Simulation summary

Compound	Space group	Case	Functional	Result	experimental value
LaPuBr6	R-3	-	HSE06	theoretical direct band gap 3.43 eV	-
C10H10O12Zn2	P2_1/c	-	r2SCAN+rVV10	theoretical direct band gap 3.28 eV	-
Cu2SiSe3	Cc	-	r2SCAN	theoretical direct band gap 0.68 eV	-
SrGaF5	I4/m	-	HSE06	theoretical direct band gap 8.35 eV; theoretical band gap with SOC 8.30 eV	-
LiCdPuO5	C2/c	-	HSE06	theoretical direct band gap 2.81 eV	-
Cs3LiCe2Se6	C2/m	-	HSE06	theoretical direct band gap 2.08 eV; theoretical band gap with SOC 1.92 eV	-
Ba3Sc2S6	I4/mmm	-	GW (G₀W₀@r2SCAN)	theoretical direct band gap 2.43 eV; quasiparticle renormalization factor Z at the VBM 0.76; quasiparticle residue at the bottom of the conduction band 0.79; theoretical band gap with SOC 2.43 eV; theoretical E_g^dir (with SOC) 2.43 eV	-
K2LiTa3O9	Cmmm	-	HSE06	theoretical direct band gap 3.72 eV	-
Fe7O2F14	P-1	-	HSE06	theoretical direct band gap 1.45 eV	-
RbInPu2Br8	P2/m	-	HSE06	theoretical direct band gap 2.62 eV	-
CsBe2(HPO4)(PO4)	P-1	-	HSE06	theoretical direct band gap 7.56 eV; theoretical band gap with SOC 7.56 eV	-
YPuI6	C2	-	HSE06	theoretical direct band gap 2.81 eV	-
Cs2LiRuCl6	P-3m1	-	HSE06	theoretical direct band gap 2.12 eV	-
NbO2F	P-1	-	HSE06	theoretical direct band gap 2.84 eV; theoretical band gap with SOC 2.83 eV	NbO2F (alloy, Pm-3m): band gap = 3.2 eV, band gap = 3.1 eV (diffuse reflectance)
monoclinic YO(OH)	-	-	HSE06	theoretical direct band gap 5.84 eV; theoretical band gap with SOC 5.78 eV	-
Sr3WO6	I41	no spin	r2SCAN+U	theoretical direct band gap 3.35 eV	-
KBaB5O9	P2_1/c	on the r2SCAN structure	HISS	theoretical direct band gap 7.66 eV	-
Pb4O2(SO4)(OH)2	P-1	-	r2SCAN+rVV10	theoretical direct band gap 3.39 eV; theoretical band gap with SOC 2.95 eV	-
Li2MnP2O7	P2_1/c	-	HSE06	theoretical direct band gap 5.79 eV	-
K2WO3(TeO3)	P2_13	-	HSE06	theoretical direct band gap 4.87 eV; theoretical band gap with SOC 4.45 eV; density ρ 5.02 g/cm³; ΔE vs. competing phases 49 meV atom⁻¹	-
Fr2ZnF6	Fm-3m	-	HSE06	theoretical direct band gap 2.08 eV; theoretical band gap with SOC 1.87 eV	-
SrNb2V2O11	Cm	-	HSE06	theoretical direct band gap 3.70 eV; theoretical band gap with SOC 3.68 eV	band gap = 2.01 eV (powder, UV-vis diffuse reflectance)
YWO4	Cmmm	-	HSE06	theoretical direct band gap 2.32 eV	-
LaTa3O9	Pnma	-	r2SCAN	theoretical direct band gap 3.31 eV; theoretical band gap with SOC 3.27 eV	LaTa3O9 (perovskite): band gap = 3.87 eV